The ionization energy of francium is 4.07 eV. Beryllium's ionization energy is 9.32 eV.